r2SCAN predicts that monoclinic Mg₈Pd₂In (space group C2/m) has an elastic tensor component C46 of 6.6 GPa.

r2SCAN predicts that monoclinic CuIrS₂ (space group C2/m) has an elastic tensor component C46 of -2.6 GPa.

r2SCAN gives orthorhombic EuBi₂S₄ (space group Pnma) an elastic tensor component C44 of 35.5 GPa, an elastic tensor component C55 of 23.0 GPa and an elastic tensor component C66 of 29.7 GPa.

r2SCAN gives monoclinic Pd₅Si (space group Cm) an elastic tensor component C46 of 6.7 GPa.

r2SCAN+U gives monoclinic Ti₃O₅ (space group P2/c) an elastic tensor component C11 of 306 GPa, an elastic tensor component C12 of 123 GPa, an elastic tensor component C13 of 143 GPa, an elastic tensor component C22 of 306 GPa, an elastic tensor component C23 of 137 GPa and an elastic tensor component C33 of 330 GPa.

r2SCAN+rVV10 predicts that monoclinic C₁₀H₁₆Cl₄Se (space group C2/c) has an elastic tensor component C11 of 27.7 GPa, an elastic tensor component C12 of 4.0 GPa, an elastic tensor component C13 of 8.6 GPa, an elastic tensor component C22 of 20.7 GPa, an elastic tensor component C23 of 10.2 GPa and an elastic tensor component C33 of 24.4 GPa.

r2SCAN gives orthorhombic La₂Zn₂In (space group Cmmm) an elastic tensor component C44 of 36.3 GPa, an elastic tensor component C55 of 33.0 GPa and an elastic tensor component C66 of 35.0 GPa.

r2SCAN predicts that Y4CN (space group Imma) has an elastic tensor component C11 of 150 GPa, an elastic tensor component C12 of 27.7 GPa, an elastic tensor component C13 of 58.0 GPa, an elastic tensor component C22 of 149 GPa, an elastic tensor component C23 of 61.0 GPa and an elastic tensor component C33 of 118 GPa.

r2SCAN gives tetragonal HfTaN (space group P4/nmm) an elastic tensor component C11 of 350 GPa, an elastic tensor component C12 of 142 GPa, an elastic tensor component C13 of 180 GPa, an elastic tensor component C33 of 442 GPa, an elastic tensor component C44 of 129 GPa and an elastic tensor component C66 of 150 GPa.

r2SCAN+rVV10 gives 1T-PtSe2 (space group P-3m1) an elastic tensor component C11 of 181 GPa, an elastic tensor component C12 of 57.4 GPa, an elastic tensor component C13 of 30.4 GPa, an elastic tensor component C33 of 23.1 GPa, an elastic tensor component C44 of 26.2 GPa and an elastic tensor component C14 of -16.9 GPa. As measured, PtSe2 (layered, P-3m1) has a C33 of 31.8 GPa (film, low-frequency Raman and coherent phonon spectroscopy).

r2SCAN gives NbPd2Pt5 (space group I4/mmm) an elastic tensor component C11 of 298 GPa, an elastic tensor component C12 of 215 GPa, an elastic tensor component C13 of 202 GPa, an elastic tensor component C33 of 302 GPa, an elastic tensor component C44 of 104 GPa and an elastic tensor component C66 of 107 GPa.

r2SCAN predicts that tetragonal MgNi₃Al₂ (space group P4/mmm) has an elastic tensor component C11 of 185 GPa, an elastic tensor component C12 of 119 GPa, an elastic tensor component C13 of 108 GPa, an elastic tensor component C33 of 176 GPa, an elastic tensor component C44 of 107 GPa and an elastic tensor component C66 of 104 GPa.

r2SCAN gives triclinic Sr₃Al₄O₉ (space group P1̄) an elastic tensor component C44 of 43.3 GPa, an elastic tensor component C55 of 38.8 GPa, an elastic tensor component C66 of 30.9 GPa, an elastic tensor component C14 of -2.4 GPa, an elastic tensor component C15 of -4.1 GPa and an elastic tensor component C16 of 10.1 GPa.

r2SCAN predicts that orthorhombic La₂InN (space group Cmcm) has an elastic tensor component C44 of 40.9 GPa, an elastic tensor component C55 of 43.6 GPa and an elastic tensor component C66 of 12.6 GPa.

r2SCAN gives ZrSn(PO4)2 (space group C2/m) an elastic tensor component C11 of 92.6 GPa, an elastic tensor component C12 of 49.9 GPa, an elastic tensor component C13 of 35.9 GPa, an elastic tensor component C22 of 190 GPa, an elastic tensor component C23 of 58.8 GPa and an elastic tensor component C33 of 106 GPa.

r2SCAN gives orthorhombic Sc₂PdB₆ (space group Pbam) an elastic tensor component C44 of 122 GPa, an elastic tensor component C55 of 111 GPa and an elastic tensor component C66 of 191 GPa.